First-principles data

According to r²SCAN with HSE06 band edges, Mg vacancy in MgAl2SiN4 (I-42m) (in the growth that favours it most) (remark: further charges may be stable) has a formation energy for EF in the middle of the band gap of 4.24 eV. At the DD-RSH-CAM level, the point defect Ga_Sr in SrGa2O4 (P2_1/c, No. 14) (reduced coordinates (0.22, 0.61, 0.23), position 4e) shows a zero-phonon energy for hole capture at a centre of charge 0 of 3.90 eV, a Franck–Condon relaxation energy on hole trapping by the 0 charge state of 1.44 eV, an average phonon energy for hole capture in charge state 0 of 62 meV, a ΔEb (classical, nonradiative hole capture, q = 0) of 1.04 eV, an emission peak energy for radiative hole capture in charge state 0 of 2.45 eV and a PL band width W(300 K) for hole capture by the 0 state of 0.77 eV. At the r²SCAN level, La6PdAg2 (Amm2, No. 38) shows a distance between the nearest lanthanum and palladium atoms of 2.96 Å and a distance between the nearest lanthanum and silver atoms of 3.32 Å. At the PBEsol level, D019 Ti3In (P6_3/mmc, No. 194) shows a volume per atom of 17.4 Å³ per atom. At the strained cells' levels (r²SCAN, without spin-orbit coupling) level, CaAg2SnS4 (P-42m) shows an electron DP constant of 2.6 eV. According to r²SCAN+rVV10, C14H12BrClN2O4 (P2_1, No. 4) has a ⟨V_Bader⟩(C) of 9.0 Å³, a ⟨V_Bader⟩(H) of 6.2 Å³, a ⟨V_Bader⟩(O) of 15.1 Å³, a ⟨V_Bader⟩(N) of 14.0 Å³, a ⟨V_Bader⟩(Br) of 36.3 Å³ and a ⟨V_Bader⟩(Cl) of 32.0 Å³. According to r²SCAN+SOC, electrons in the conduction band of layered perovskite RbLaNb2O7 (Imma, No. 74) has a thermoelectric power at 900 K and a carrier density of 1e+18 cm⁻³ of -644 μV K⁻¹, a thermoelectric power at 900 K and a carrier density of 1e+19 cm⁻³ of -446 μV K⁻¹, a thermoelectric power at 900 K and a carrier density of 1e+20 cm⁻³ of -248 μV K⁻¹ and a thermoelectric power at 900 K and a carrier density of 1e+21 cm⁻³ of -67 μV K⁻¹. At the r²SCAN+U level, MnPt3O6 (Cmmm, No. 65) shows a band gap pressure coefficient of 12.8 meV/GPa, a computed derivative of the band gap with respect to ln V of -2.77 eV, a computed rate of change of the minimum vertical gap with the natural logarithm of volume of -2.77 eV, a d ln μ/d ln V of the magnetic moment μ of 0.09 and a bulk modulus B of 216 GPa. According to r²SCAN+SOC, K2Hg3Ge2S8 (C2, No. 5) has an intrinsic Seebeck coefficient along the direction of highest electrical conductivity at 900 K of -620 μV K⁻¹, an intrinsic Seebeck coefficient along the second most conductive axis at 900 K of -495 μV K⁻¹ and a zero-doping Seebeck coefficient at 900 K in the third most conductive principal direction of -182 μV K⁻¹. According to r²SCAN, orthorhombic Y(CO3)(OH) has an O 2p electron count per atom (filled states) of 4.8 and an O 2p-band center vs. VBM (occupied states) of -2.81 eV. At the r²SCAN level, the (0001) Sc5O2 surface (R-3m, No. 166) (remark: on (0001), next to Sc) shows a r2SCAN activation energy for CH4 dissociation from the gas phase of 0.661 eV, a transition-state energy ETS for dissociative adsorption of CH4 (r²SCAN) of 0.66 eV and a r²SCAN co-adsorption energy of adjacent CH4 fragments of -1.29 eV. According to r²SCAN+U and PBEsol+U, Ca3Mn2Si3O12 (I4_1/a, No. 88) has a position of the strongest infrared absorption band of 812 cm-1, an intensity of the strongest IR band of 2969 km/mol, a total IR intensity of 16744 km/mol and an ωLO,max of 977 cm-1. According to r²SCAN shifted to the HSE06 gap, TlTaV2O8 (Pnma, No. 62) has a refractive index along the a axis at 589 nm of 2.20, a refractive index along the b axis at 589 nm of 2.19 and a n (E ∥ c, λ = 589 nm) of 2.22. According to PET-MAD-S 1.6 (machine-learned potential), In4HgS3 (P2/c, No. 13) has a volume per atom of 23.7 Å³ per atom. In experiments on Li3VO4 (Pmn21), the highest zone-centre phonon is 884 cm⁻¹ (powder, infrared absorption). According to r²SCAN, Li3VO4 (I-42m, No. 121) (remark: without LO-TO splitting) has an ω_max(Γ) of 839 cm-1. At the G₀W₀@r²SCAN level, Nb3Pd (Cmmm, No. 65) (start: r²SCAN) shows a τe at 2 eV (G₀W₀) of 8.3 fs, a G₀W₀ IMFP for 2 eV electrons of 4.6 nm, a hot-hole lifetime at 2 eV (G0W0) of 4.5 fs, an inelastic scattering length of holes at 2 eV in the G0W0 approximation of 1.3 nm and a G₀W₀ IMFP for 5 eV electrons of 1.0 nm. At the HSE06 level, Sr3CoNbO7 (Aea2, No. 41) shows a magnitude of the largest Co magnetic moment within atomic spheres of 2.94 Bohr magnetons and a magnitude of the largest O magnetic moment within atomic spheres of 0.14 Bohr magnetons. According to PBEsol, BaSrMgAs2 (Cmc21) has a K0 of 40 GPa. According to WC, BaYCuSe3 (Cmcm, No. 63) has a volume per atom of 25.2 Å³ per atom. According to r²SCAN, NiAuBi3 (C2/m, No. 12) has an average net Bader charge per Ni atom of -0.30 e, an average net Bader charge per Au atom of -0.56 e and an average net Bader charge per Bi atom of 0.29 e. According to PET-OMat-S (machine-learned potential), double perovskite Ba2MnWO6 (remark: not the ground state) has a Hill-averaged shear modulus GH of 61.40 GPa, a Young's modulus (Voigt–Reuss–Hill average) of 157.3 GPa, an elastic stiffness coefficient c11 of 183.3 GPa, an elastic stiffness coefficient c12 of 87.84 GPa, an elastic stiffness coefficient c44 of 72.66 GPa and a polycrystalline Poisson's ratio ν (Hill average) of 0.281. At the r²SCAN+U+rVV10 level, KMn2SnBr8 (P-3) shows a Mn-site μ_spin magnitude (incl. SOC) of 4.33 Bohr magnetons, a Sn-site μ_spin magnitude (incl. SOC) of 0.20 Bohr magnetons and a total spin magnetization with SOC of 9.01 μB per formula unit. According to Boltzmann equation in r²SCAN+U, huntite-type LaFe3(BO3)4 has a wave-like tunneling fraction of the lattice thermal conductivity at 600 K from the Boltzmann transport equation with r2SCAN+U of 35.99 % and an average phonon linewidth-to-frequency ratio at 600 K from the Boltzmann transport equation with r2SCAN+U of 4.43 %. At the r²SCAN+U+rVV10 shifted to the HSE06 gap level, Cs2CuMnI6 (I4/mmm) shows a no(589 nm) of 1.61 and a n (E ∥ c, λ = 589 nm) of 2.04. At the HSE06 level, the Pt_Si-F_i associate in diamond cubic Si (Fd-3m, No. 227) (remark: at or just beyond a band edge in HSE06) shows a (-/2-) CTL above the VBM of 1.24 eV and a (-/2-) CTL below the CBM of -0.10 eV. At the r²SCAN+rVV10 level, CdPb2As2 (R-3m, No. 166) (remark: without LO-TO splitting) shows an ω_max(Γ) of 168 cm-1. At the r²SCAN+rVV10 level, amorphous Sn31Zn30In26Ga13 oxide (remark: a learned potential made the glass) shows a ρ of 6.347 g/cc, a Young's modulus E of 112.400 GPa, an average cation CN of 5.279, an average nearest-neighbor bond length of 2.066 Å and a formation energy E_f of -1.752 eV/atom. At the r²SCAN+rVV10 level, NaYbSe2 (P6_3/mmc, No. 194) shows a N(EF) including spin-orbit coupling of 0.75 per eV per atom. According to r²SCAN, Ni4Rh3Ir (C2/m, No. 12) has a Ni 3d electron count per atom (filled states) of 8.7, a Ni 3d-band center vs. EF (occupied states) of -2.34 eV, a Rh 4d electron count per atom (filled states) of 8.3, a Rh 4d-band center vs. EF (occupied states) of -3.02 eV, an Ir 5d electron count per atom (filled states) of 8.0 and an Ir 5d-band center vs. EF (occupied states) of -3.37 eV. According to r²SCAN+U, Rb2UF6 (Cmcm, No. 63) has a hull distance of 8 meV atom⁻¹ and a mass density of 5.45 g/cc. At the r²SCAN level, Ni2IrPt (P4/mmm, No. 123) shows a shear elastic modulus of 115 GPa, an elastic modulus of 301 GPa, a Poisson ratio of 0.30, a mass density of 16.4 g/cc, a bulk modulus B of 254 GPa and a Ranganathan–Ostoja-Starzewski anisotropy index of 0.47. At the r²SCAN level, the HfGa3–Cd2SeTe(110) interface shows a specific interfacial energy of 0.85 J m-2.